When a manganese substitutional on zirconium (Mn$_\text{Zr}$) in Ruddlesden–Popper Ba$_{3}$O$_{7}$Zr$_{2}$ is calculated with HSE06 (remark: further charges may be stable), the charge-state transition level (+1/0) referenced to the VBM is 0.27 eV, the charge-state transition level (+1/0) under the CBM is 4.41 eV, the charge-state transition level (0/-1) referenced to the VBM is 2.12 eV, the charge-state transition level (0/-1) under the CBM is 2.56 eV, the charge-state transition level (-1/-2) referenced to the VBM is 3.02 eV and the charge-state transition level (-1/-2) under the CBM is 1.66 eV. When NaCdPO4 in Pnma is calculated with r²SCAN, the E_above_hull is 0.0 meV per atom, the cohesive energy of the solid is 4.63 eV/atom and the theoretical density is 4.29 g/cm³. We ran HSE06+SOC on CdGaSbTe in #160 and found that its undoped electrical conductivity over relaxation time along the a axis at 300 K is 0.00025 ×10¹⁸ per Ω m s, its undoped electrical conductivity over relaxation time along the a axis at 600 K is 0.042 ×10¹⁸ per Ω m s, its undoped electrical conductivity over relaxation time along the a axis at 900 K is 0.31 ×10¹⁸ per Ω m s, its relaxation-time-normalized electrical conductivity of the undoped crystal parallel to the c axis at 300 K is 0.00011 ×10¹⁸ per Ω m s, its relaxation-time-normalized electrical conductivity of the undoped crystal parallel to the c axis at 600 K is 0.018 ×10¹⁸ per Ω m s and its relaxation-time-normalized electrical conductivity of the undoped crystal parallel to the c axis at 900 K is 0.12 ×10¹⁸ per Ω m s. We ran r²SCAN on Al$_{9}$Ru$_{2}$Y$_{3}$ in #71 and found that its reflectivity (450 nm) is 50 %, its reflectivity (550 nm) is 55 %, its reflectivity (633 nm) is 53 % and its reflectivity (650 nm) is 54 %. In the lab, FeS2 (Pa-3) shows a volume of 13.25 Å³/atom (295 K, diffraction). We ran r²SCAN on pyrite FeS$_{2}$ in #205 and found that its V/N is 13 Å³ per atom. When a carbon substitutional on nitrogen (C$_\text{N}$) in Ca$_{3}$N$_{3}$V in #63 (Wyckoff position 8g (0.19, 0.62, 0.25)) is calculated with r2SCAN with HSE06 band edges, the charge-state transition level (0/-1) referenced to the VBM is 0.79 eV and the charge-state transition level (0/-1) under the CBM is 1.09 eV. We ran r²SCAN on amorphous Ni64B36 (remark: a learned potential made the glass; this method failed its lab check) and found that its κ$_{e}$ + κ$_{L}$ at 100 K is 2.28 W m-1 K-1, its κ$_{e}$ + κ$_{L}$ at 150 K is 3.28 W m-1 K-1, its κ$_{e}$ + κ$_{L}$ at 200 K is 4.23 W m-1 K-1, its κ$_{e}$ + κ$_{L}$ at 250 K is 5.16 W m-1 K-1, its κ$_{e}$ + κ$_{L}$ at 400 K is 7.87 W m-1 K-1 and its κ$_{e}$ + κ$_{L}$ at 500 K is 9.64 W m-1 K-1. We ran vdW-DF3-opt2 on PtS$_{3}$SeTa in #156 and found that its N(E) within ~0.2 eV of E$_{F}$ is 0.365 states/eV per atom.